Crystal	Symmetry	Case	Method	Remark	Result	observed
In2AsPS6	Pmmm	-	DFT-PBEsol	-	hole conductivity effective mass (directional harmonic mean) 0.701 mₑ; highest Γ-point phonon frequency of the simulation cell 609.6 cm⁻¹; energy relative to the Imm2 ordering 0.691 meV atom⁻¹	-
CaLaAuGa	P-43m	-	DFT-r2SCAN	doubtful	energy relative to the F-43m ordering 32.37 meV atom⁻¹	-
CaEu2V2O8	R-3m	-	DFT-r2SCAN	-	unsigned quadrupole coupling constant (QCC) of Eu 663 MHz; highest zero-field quadrupole resonance frequency of the Eu nuclei 199 MHz; principal EFG component Vzz at the V site -0.26 ×10²¹ V/m²; ηQ(V) 0.00; unsigned quadrupole coupling constant (QCC) of V 0.330 MHz; highest zero-field quadrupole resonance frequency of the V nuclei 0.071 MHz	-
AgCu2F6	P21/c	-	DFT-r2SCAN	-	electron DOS effective mass 11 mₑ; effective conduction band density of states (300 K) 8.6e+20 cm⁻³; CB1–CB2 separation within the CBM spin channel 0.00 eV; effective mass (holes) 8.1 mₑ; m*_DOS,h 5.7 mₑ; effective density of states at the valence band edge at 300 K 3.4e+20 cm⁻³	-
R-3m NaInS2(10-14) on Fd-3m C(100)	-	-	r²SCAN+rVV10	-	shortest interatomic distance across the interface 1.71 Å	-
Ag2AuSbTe4	I-42m	-	MACE-MPA-0 (machine-learned potential)	without LO-TO splitting	maximum zone-center phonon frequency (no LO-TO splitting) 136 cm⁻¹	-
CuGaSeS	I212121	Si-on-Ga substitution, in the growth that favours it most	r²SCAN with HSE06 band edges	-	formation energy ΔEf with the Fermi level at the center of the bandgap 0.67 eV	-
antiperovskite Tb3InN	-	(1 1 1)-oriented surface, top layer half a layer of N, then Tb3In	DFT-r2SCAN	-	outward relaxation of surface N atoms relative to the slab center -0.44 Å	-
AgPd2F6	P42/mnm	-	DFT-r2SCAN	-	4d orbital population per Ag atom (occupied states) 9.8; centre of gravity of the occupied Ag 4d states with respect to the top of the valence band -1.33 eV; 4d orbital population per Pd atom (occupied states) 8.2; centre of gravity of the occupied Pd 4d states with respect to the top of the valence band -2.59 eV; 2p orbital population per F atom (occupied states) 5.6; centre of gravity of the occupied F 2p states with respect to the top of the valence band -4.62 eV	-
YPd6Au6	Immm	-	DFT-r2SCAN	-	reflectance at 450 nm 50 %; reflectance at 550 nm 57 %; reflectance at 633 nm 60 %; reflectance at 650 nm 60 %	-
Sr3Ag2Sn4	C2/m	-	DFT-r2SCAN	-	average volume per atom 29.2 A^3/atom	-
copper germanium selenide (Cu2GeSe3)	Cm	-	DFT-r2SCAN	-	average volume per atom 21.8 A^3/atom	Cu2GeSe3 (Cc): volume = 21.48 Å³/atom (293 K, diffraction)
L12 Fe3Pt	-	Ni-on-Fe substitution, 1 in 24	DFT-PBEsol	doubtful	total spin magnetic moment of the cell 63.27 Bohr magnetons	-
AuAlTe2	Ibam	Te on the Al site	r²SCAN+rVV10 with HSE06 band edges	-	(+1/0) level relative to the valence band maximum 0.45 eV; (+1/0) level's depth below the conduction band minimum 0.96 eV; (0/-1) level relative to the valence band maximum 0.89 eV; (0/-1) level's depth below the conduction band minimum 0.51 eV	-
Ti3VSe3Te5	P3m1	-	PBEsol+DMFT	-	maximum dynamically screened moment of a d shell in the paramagnetic state 0.810 Bohr magnetons; largest instantaneous d-shell moment m_inst 2.010 Bohr magnetons; mass enhancement factor 1.602	-
monoclinic NaSbS2	C2/c	-	DFT-r2SCAN	-	minimum antimony–sulfur bond distance d_min 2.45 Å; minimum sodium–sulfur bond distance d_min 2.92 Å	-
La3MgO	Imm2	-	r²SCAN+rVV10	-	hyperbolic spectral bandwidth Δ(ħω) 0.00 eV; mean imaginary part of the interband dielectric function from 800 to 2500 nm 33	-
ZrNi4Cu	F-43m	-	DFT-r2SCAN	-	unscreened Drude plasma energy 3.78 eV; ħω of the lowest plasmon 9.98 eV; plasmonic quality factor −ε1/ε2 at 633 nm 0.58; percentage of solar radiation absorbed by an opaque slab 36 %; light transmittance τv of a 10 nm layer 24 %; mean imaginary part of the interband dielectric function from 800 to 2500 nm 58	-
MgHf3As4	Pm-3m	-	vdW-DF3-opt1	-	ν (Hill average) 0.257; polycrystalline longitudinal sound velocity 4.778 km/s; speed of sound (shear waves, polycrystal) 2.734 km/s; Debye temperature from elastic constants 335.1 K	-
In5P2Bi3	I-4m2	-	DFT-PBEsol	-	average volume per atom 32.4 A^3/atom	-
Amm2 La4O4Se3(100) on Immm CsO(011)	-	-	r²SCAN+rVV10 with HSE06 band edges	-	barrier height for holes going from La4O4Se3 to CsO -0.63 eV; barrier height for electrons going from CsO to La4O4Se3 -1.63 eV	-
K2ScSi4O10F	I4/m	-	DFT-r2SCAN	-	root-mean-square displacement of K along one axis at 0 K 0.060 Å; root-mean-square displacement of Sc along one axis at 0 K 0.040 Å; root-mean-square displacement of Si along one axis at 0 K 0.042 Å; root-mean-square displacement of O along one axis at 0 K 0.062 Å; root-mean-square displacement of F along one axis at 0 K 0.070 Å	-
SrZnBiH	P3m1	-	DFT-HSE06	-	average volume per atom 22.7 A^3/atom	-
YNb2Co2	I4/mmm	-	DFT-r2SCAN	-	Y 4d partial density of states at the Fermi level per eV per Y atom 0.69; Nb 4d partial density of states at the Fermi level per eV per Nb atom 0.58; Co 3d partial density of states at the Fermi level per eV per Co atom 0.41	-
Ba3Rh(CN)3	P63/m	-	DFT-r2SCAN	-	2p orbital population per N atom (occupied states) 3.9; centre of gravity of the occupied N 2p states with respect to the top of the valence band -5.49 eV	-
ordered Cd0.5Zn0.5Te	P-4m2	-	vdW-DF-C09	-	energy relative to the R3m phase -5.85 meV atom⁻¹	-
GeSi2As3	C2/m	vacant Ge site	r²SCAN+rVV10 with HSE06 band edges	further charges may be stable	number of unpaired spins in charge state 0 0.00; number of unpaired spins in charge state -1 1; number of unpaired spins in charge state -2 0.00	-
Ba2MgAsP	Cmc21	holes	r²SCAN + spin-orbit coupling	-	thermopower S with 1e+18 carriers/cm³ at 300 K 463 μV K⁻¹; thermopower S with 1e+19 carriers/cm³ at 300 K 272 μV K⁻¹; thermopower S with 1e+20 carriers/cm³ at 300 K 125 μV K⁻¹; thermopower S with 1e+21 carriers/cm³ at 300 K 60 μV K⁻¹	-
CaIn2CrF6	Pmmn	-	r²SCAN+U	-	formation energy relative to the convex hull 123 meV atom⁻¹; ρ 4.33 g cm⁻³	-
Zr6Pd7Al16	Fm-3m	-	DFT-r2SCAN	-	root-mean-square displacement of Zr along one axis at 298 K 0.075 Å; root-mean-square displacement of Pd along one axis at 298 K 0.072 Å; root-mean-square displacement of Al along one axis at 298 K 0.074 Å	-
TlLa(SeO3)2	C2/c	-	DFT-r2SCAN	-	formation energy relative to the convex hull 15 meV atom⁻¹; atomization energy per atom 4.50 eV/atom; ρ 5.60 g cm⁻³; formation energy with SOC -1.670 eV/atom	-
UPt2Sn	P63/mmc	+1.6% biaxial strain in the (0001) plane	DFT-PBEsol	-	lattice parameter a 4.195 Å; unit-cell edge length c 11.15 Å; ρ 14.59 g cm⁻³; ⟨dNN⟩ 2.770 Å; shortest Pt–X distance (X in the first shell) 2.745 Å; first-shell Pt bond distance (max.) 2.806 Å	-